First-principles data

HSE06 run on MgAgSb in F-43m finished: calculated bandgap energy = 0.00 eV; vs expt.: MgAgSb (I-4c2): band gap 0.16 eV (estimate from experiment)
HSE06 run on Cd3(TeO3)2Cl2 in C2/m finished: calculated bandgap energy = 3.99 eV
r²SCAN run on Ag2GeS3 in Cc finished: calculated bandgap energy = 0.88 eV; vs expt.: Ag2GeS3 (Cmc21): band gap 1.98 eV (optical absorption edge)
HSE06 run on triclinic C16H13BrN2O4S in P-1 finished: calculated bandgap energy = 2.88 eV